Calculated properties

- trigonal As4CaCd5 [P-3m1]: PBEsol elastic stiffness c33 88.62 GPa, elastic stiffness c44 6.02 GPa, ν_H 0.423, polycrystalline P-wave velocity 3.298 km/s, transverse acoustic velocity v_T in polycrystalline form 1.207 km/s, Debye temperature derived from elastic moduli 143.5 K
- Ta3NbMo2 [P4/mmm]: PBEsol elastic stiffness c33 328.1 GPa, elastic stiffness c44 55.22 GPa, Drude ħω_p (rms average over x, y and z) 7.197 eV, in-plane Drude plasma frequency 7.675 eV, unscreened plasma frequency along c 6.129 eV, orientationally averaged ρλ figure of merit 6.140 10⁻¹⁶ Ω m²
- orthorhombic Cu2Y [Imma]: PBE+D3 elastic stiffness c33 135 GPa, elastic stiffness c44 18.2 GPa, elastic stiffness c66 17.7 GPa
- Ni6Ga4AlTl [I4/mmm]: HSE06 elastic stiffness c33 229.5 GPa, elastic stiffness c44 64.09 GPa, ν_H 0.342, polycrystalline P-wave velocity 4.968 km/s, transverse acoustic velocity v_T in polycrystalline form 2.435 km/s, Debye temperature derived from elastic moduli 349.3 K
- trigonal BaBiO6P [P312]: r²SCAN elastic stiffness c33 125.4 GPa, elastic stiffness c44 36.11 GPa, ν_H 0.319, polycrystalline P-wave velocity 5.184 km/s, transverse acoustic velocity v_T in polycrystalline form 2.672 km/s, Debye temperature derived from elastic moduli 364.1 K
- tetragonal Al8NiTi2 [P4/mmm]: PBEsol elastic stiffness c33 187.2 GPa, elastic stiffness c44 70.64 GPa, ν_H 0.252, polycrystalline P-wave velocity 7.495 km/s, transverse acoustic velocity v_T in polycrystalline form 4.315 km/s, Debye temperature derived from elastic moduli 575.5 K
- Mo3Al4 [I4/mmm], on the lattice of Fe3Al4: PBEsol elastic stiffness c33 480.3 GPa, elastic stiffness c44 194.3 GPa, ν_H 0.348
- trigonal ordered TiS1.25Te0.75 [P3m1]: rVV10 elastic stiffness c33 43.76 GPa, elastic stiffness c44 6.07 GPa, ν_H 0.303
- alpha-Gd: PBEsol elastic stiffness c33 75.7 GPa, elastic stiffness c44 20.7 GPa, elastic stiffness c66 24.6 GPa; vs experiment: C33 = 71.2 GPa (hexagonal, single crystal, 298 K), C44 = 20.8 GPa (hexagonal, single crystal, 298 K)
- tetragonal AgGa2SrZn [I-4m2]: PBEsol elastic stiffness c33 91.38 GPa, elastic stiffness c44 30.39 GPa, Drude ħω_p (rms average over x, y and z) 5.822 eV, in-plane Drude plasma frequency 5.480 eV, unscreened plasma frequency along c 6.450 eV, orientationally averaged ρλ figure of merit 11.74 10⁻¹⁶ Ω m²
- cubic EuO [Fm-3m]: RPBE elastic stiffness c33 168 GPa, elastic stiffness c44 53.9 GPa, elastic stiffness c66 53.9 GPa; vs experiment: C44 = 54.2 GPa (single crystal, 78 K, ultrasonic velocities)
- tetragonal MgMnSe2 [P-4m2]: PBEsol elastic stiffness c33 61.18 GPa, elastic stiffness c44 19.30 GPa, maximum atom-resolved spin moment 4.278 Bohr magnetons, E_MCA (positive: easy axis, negative: easy plane) 0.026 meV/atom, magneto-crystalline anisotropy energy (MAE) per volume (positive values favour an easy axis) 0.162 MJ/m³, orbital moment of the most magnetic element 0.012 Bohr magnetons
- cubic NNb: vdW-DF3-opt2 elastic stiffness c33 714 GPa, elastic stiffness c44 74.4 GPa, elastic stiffness c66 74.4 GPa; vs experiment: C44 = 117 GPa (295 K, neutron scattering)
- tetragonal IrNiSi2Zr [I-4m2]: PBEsol elastic stiffness c33 355.7 GPa, elastic stiffness c44 93.26 GPa, ν_H 0.298, polycrystalline P-wave velocity 6.008 km/s, transverse acoustic velocity v_T in polycrystalline form 3.222 km/s, Debye temperature derived from elastic moduli 441.0 K
- Ru2Pt3Ag [P4/mmm]: PBEsol elastic stiffness c33 338.5 GPa, elastic stiffness c44 109.4 GPa, ν_H 0.311, polycrystalline P-wave velocity 4.876 km/s, transverse acoustic velocity v_T in polycrystalline form 2.553 km/s, Debye temperature derived from elastic moduli 347.2 K
- tetragonal ordered Sr0.5Ca0.5CuSi [P4mm]: PBEsol elastic stiffness c33 58.40 GPa, elastic stiffness c44 35.18 GPa, Drude ħω_p (rms average over x, y and z) 4.210 eV, in-plane Drude plasma frequency 4.965 eV, unscreened plasma frequency along c 1.968 eV, orientationally averaged ρλ figure of merit 15.74 10⁻¹⁶ Ω m²